- orthorhombic MoPd$_3$Rh$_5$ (Imm2, No. 44): MS-PBEl density of states within about 0.2 eV of the Fermi level 0.935 states/eV per atom
- orthorhombic AgCrHfSe$_4$ (Imma, No. 74): HSE06 hybrid DFT theoretical band gap 1.18 eV
- alpha-CdCrO$_4$: r2SCAN+rVV10 volume 14.0 Å³ per atom; vs measured: volume = 14.29 Å³/atom (diffraction)
- hexagonal W$_2$Ir$_3$Pt$_3$ (P-6m2, No. 187): SevenNet-l3i5 (machine-learned potential) (remark: without LO-TO splitting) highest zone-center phonon 185 cm⁻¹
- tetragonal Cu$_3$Ge (I4/mmm, No. 139): r2SCAN+rVV10 formation energy 0.02 eV per atom
- tetragonal CaAgCuSi$_2$ (I-4m2, No. 119), 4.5 GPa: r2SCAN meta-GGA lattice constant a 4.076 Å, lattice constant c 10.12 Å, density 5.286 g/cm³, mean distance to the nearest neighbour 2.520 Å, shortest distance from Ca to its first shell of neighbours 3.100 Å, longest distance from Ca to its first shell of neighbours 3.249 Å
- tetragonal NaFe$_6$Co$_8$Sb$_2$ (P4/mmm, No. 123): r2SCAN meta-GGA formation energy -0.14 eV per atom
- NbNi14Sb (P4/mmm): r2SCAN meta-GGA formation energy -0.04 eV per atom
- tetragonal CdSnAs$_2$ (P-4m2, No. 115): r2SCAN+rVV10 volume 27.9 Å³ per atom
- Ag2PS3 (P212121): r2SCAN meta-GGA bulk modulus 35 GPa
- Bi4Ti3O12 (Pc): r2SCAN shifted to the HSE06 gap refractive index at long wavelengths 2.38, electronic permittivity 5.65, refractive index at 589 nm 2.46, birefringence at long wavelengths 0.058, birefringence at 589 nm 0.068, Abbe number 23; vs measured: Bi4Ti3O12 (phase not stated): refractive index = 2.6725 (at 589 nm)
- hexagonal Y$_2$RhAs$_2$ (P6$_3$/mmc, No. 194): r2SCAN meta-GGA field gradient Vzz (Y) -0.97 ×10²¹ V/m², field gradient's asymmetry (Y) 0.00, field gradient Vzz (Rh) 3.76 ×10²¹ V/m², field gradient's asymmetry (Rh) 0.00
- orthorhombic PdPt$_6$Ge (Fmmm, No. 69): r2SCAN meta-GGA states at Fermi level with spin-orbit coupling 1.09 per eV per atom
- orthorhombic Pt$_3$Co$_2$ (Cmmm, No. 65): DFT (PBEsol) density of states within about 0.2 eV of the Fermi level 0.944 states/eV per atom, spin polarisation near the Fermi level -61.91 %, shear modulus (Hill average) 93.15 GPa, Young's modulus (Hill average) 249.5 GPa, largest spin moment on one atom 1.970 μB, Poisson's ratio (Hill average) 0.339
- tetragonal La$_2$RhZn$_3$Ga$_4$ (P-4m2, No. 115): r2SCAN meta-GGA electrons per atom (filled shells, Zn 3d) 9.9, band centre from the Fermi level (filled shells, Zn 3d) -7.55 eV, electrons per atom (filled shells, Ga 4s) 1.3, band centre from the Fermi level (filled shells, Ga 4s) -6.48 eV, electrons per atom (filled shells, Ga 4p) 2.5, band centre from the Fermi level (filled shells, Ga 4p) -2.66 eV
- Sr2InS4 (P-1): r2SCAN+rVV10 nearest neighbours (S–S) 2.11 Å, nearest neighbours (In–S) 2.39 Å, nearest neighbours (Sr–S) 2.92 Å